Calculated properties

With PET-OMAD-S (machine-learned potential), we obtain for Na (Im-3m) (started as bcc) (remark: doubtful) an average linear thermal expansion coefficient at 300 K of 61.62 ×10⁻⁶ K⁻¹, a macroscopic Grüneisen parameter at 300 K of 1.316, an isobaric heat capacity at 300 K of 26.33 J/(mol K) and an absolute entropy at 298.15 K of 49.56 J/(mol K). In experiments on Na (Im-3m), the linear thermal expansion coefficient is 68.93 10⁻⁶/K (273 K, linear term of expansion polynomial about 0 C), the Grüneisen parameter is 1.3, the heat capacity is 28.41 J/(mol K) (298 K) and the standard entropy is 12.2 cal/(mol K) (298 K, heat capacity integration).

With PET-OMAD-S (machine-learned potential), we obtain for BaSr$_3$N$_2$Br$_2$ (Pm) an average linear thermal expansion coefficient at 300 K of 19.70 ×10⁻⁶ K⁻¹, a macroscopic Grüneisen parameter at 300 K of 1.668, an isobaric heat capacity at 300 K of 194.32 J/(mol K) and an absolute entropy at 298.15 K of 302.88 J/(mol K).

Calculations on Ca$_3$NSb (Pm-3m) with GGA-PBEsol yield an average linear thermal expansion coefficient at 300 K of 12.62 ×10⁻⁶ K⁻¹, a macroscopic Grüneisen parameter at 300 K of 1.392, an isobaric heat capacity at 300 K of 115.15 J/(mol K) and an absolute entropy at 298.15 K of 151.25 J/(mol K).

Calculations on K$_3$Li (Fm-3m) with GGA-PBEsol (remark: doubtful) yield an average linear thermal expansion coefficient at 300 K of 66.15 ×10⁻⁶ K⁻¹, a macroscopic Grüneisen parameter at 300 K of 1.252, an isobaric heat capacity at 300 K of 107.92 J/(mol K) and an absolute entropy at 298.15 K of 221.76 J/(mol K).

Calculations on B1 potassium iodide (KI) with LDA yield an average linear thermal expansion coefficient at 300 K of 32.43 ×10⁻⁶ K⁻¹, a macroscopic Grüneisen parameter at 300 K of 1.529, an isobaric heat capacity at 300 K of 51.28 J/(mol K) and an absolute entropy at 298.15 K of 101.44 J/(mol K). As measured, it has a linear thermal expansion coefficient of 42.6 10⁻⁶/K (313 K), a Grüneisen parameter of 1.47 (NaCl structure, high-temperature limit), a heat capacity of 13.16 cal/(mol K) (298 K) and a standard entropy of 106.32 J/(mol K) (298.15 K).

With PET-OMAD-S (machine-learned potential), we obtain for zinc-blende AlP (F-43m) an average linear thermal expansion coefficient at 300 K of 2.854 ×10⁻⁶ K⁻¹, a macroscopic Grüneisen parameter at 300 K of 0.423, an isobaric heat capacity at 300 K of 41.46 J/(mol K) and an absolute entropy at 298.15 K of 42.96 J/(mol K). Measurements on it find a linear thermal expansion coefficient of 4.5 10⁻⁶/K (zinc blende), a heat capacity of 42 J/(mol K) (298 K) and a standard entropy of 11.3 cal/(mol K) (298 K).

Calculations on LiF (Fm-3m) (at 5 GPa) with GGA-PBEsol yield an average linear thermal expansion coefficient at 300 K of 22.73 ×10⁻⁶ K⁻¹, a macroscopic Grüneisen parameter at 300 K of 1.524, an isobaric heat capacity at 300 K of 39.94 J/(mol K) and an absolute entropy at 298.15 K of 31.26 J/(mol K). In experiments on LiF (Fm-3m) at ambient pressure, the linear thermal expansion coefficient is 37 10⁻⁶/K (273 to 373 K) and the heat capacity is 40.4 J/(mol K) (283 K). In experiments on LiF (NaCl structure, Fm-3m) at ambient pressure, the Grüneisen parameter is 1.64 (298 K, thermal expansion data). In experiments on LiF (cubic, Fm-3m) at ambient pressure, the standard entropy is 35.9 J/(mol K) (298 K).

Calculations on MgO (Fm-3m) with GGA-PBEsol yield an average linear thermal expansion coefficient at 300 K of 10.75 ×10⁻⁶ K⁻¹, a macroscopic Grüneisen parameter at 300 K of 1.574, an isobaric heat capacity at 300 K of 37.70 J/(mol K) and an absolute entropy at 298.15 K of 27.40 J/(mol K). In the lab, it shows a linear thermal expansion coefficient of 11.2 10⁻⁶/K (powder, 300 K, X-ray diffraction), a Grüneisen parameter of 1.523 (periclase), a heat capacity of 35.4 J/(mol K) (cubic) and a standard entropy of 6.55 cal/(mol K) (298 K, heat capacity integration).

With PET-OMAD-S (machine-learned potential), we obtain for cubic rubidium magnesium fluoride (RbMgF3) an average linear thermal expansion coefficient at 300 K of 20.17 ×10⁻⁶ K⁻¹, a macroscopic Grüneisen parameter at 300 K of 1.600, an isobaric heat capacity at 300 K of 112.85 J/(mol K) and an absolute entropy at 298.15 K of 128.55 J/(mol K).

Calculations on Be$_2$SeS (P-4m2) with GGA-PBEsol yield an average linear thermal expansion coefficient at 300 K of 6.415 ×10⁻⁶ K⁻¹, a macroscopic Grüneisen parameter at 300 K of 0.832, an isobaric heat capacity at 300 K of 76.04 J/(mol K) and an absolute entropy at 298.15 K of 73.48 J/(mol K).

With GGA-PBEsol, we obtain for Cu2IBr (P-4m2) an average linear thermal expansion coefficient at 300 K of 12.95 ×10⁻⁶ K⁻¹, a macroscopic Grüneisen parameter at 300 K of 1.183, an isobaric heat capacity at 300 K of 98.28 J/(mol K) and an absolute entropy at 298.15 K of 177.36 J/(mol K).

Calculations on NaLi$_2$Co$_3$O$_6$ (C2/m) with GGA-PBEsol yield an average linear thermal expansion coefficient at 300 K of 12.02 ×10⁻⁶ K⁻¹, a macroscopic Grüneisen parameter at 300 K of 1.508, an isobaric heat capacity at 300 K of 223.4 J/(mol K) and an absolute entropy at 298.15 K of 169.9 J/(mol K).

Calculations on aluminum antimonide (AlSb) (F-43m) (at p = 4 GPa) with PET-OMAD-S (machine-learned potential) yield an average linear thermal expansion coefficient at 300 K of -0.627 ×10⁻⁶ K⁻¹, a macroscopic Grüneisen parameter at 300 K of -0.093, an isobaric heat capacity at 300 K of 44.80 J/(mol K) and an absolute entropy at 298.15 K of 64.94 J/(mol K). Experimentally, AlSb (F-43m) at ambient pressure has a linear thermal expansion coefficient of 4.2 10⁻⁶/K (300 K), a Grüneisen parameter of 0.6 (high-temperature value, thermal expansion) and a heat capacity of 47 J/(mol K) (298 K). Experimentally, AlSb (zincblende, F-43m) at ambient pressure has a standard entropy of 65 J/(mol K) (298.15 K).

Calculations on Zr$_3$TiC$_4$ (Pm-3m) with GGA-PBEsol yield an average linear thermal expansion coefficient at 300 K of 6.100 ×10⁻⁶ K⁻¹, a macroscopic Grüneisen parameter at 300 K of 1.707, an isobaric heat capacity at 300 K of 150.64 J/(mol K) and an absolute entropy at 298.15 K of 127.76 J/(mol K).

With GGA-PBEsol, we obtain for α-tungsten (W) an average linear thermal expansion coefficient at 300 K of 4.343 ×10⁻⁶ K⁻¹, a macroscopic Grüneisen parameter at 300 K of 1.681, an isobaric heat capacity at 300 K of 24.18 J/(mol K) and an absolute entropy at 298.15 K of 32.70 J/(mol K). Experiment gives it a linear thermal expansion coefficient of 4.5 10⁻⁶/K (α, bcc), a Grüneisen parameter of 1.7 (298 K, thermal expansion), a heat capacity of 24.6 J/(mol K) (at STP) and a standard entropy of 32.6 J/(mol K) (298.15 K, evaluated compilation).

With GGA-PBEsol, we obtain for B2 YIr (Pm-3m) an average linear thermal expansion coefficient at 300 K of 8.176 ×10⁻⁶ K⁻¹, a macroscopic Grüneisen parameter at 300 K of 1.697, an isobaric heat capacity at 300 K of 49.28 J/(mol K) and an absolute entropy at 298.15 K of 79.18 J/(mol K).